In the gas phase, technetium has an ionization energy of 687 kJ/mol as a free atom. Ruthenium has an ionization energy of 710 kJ/mol.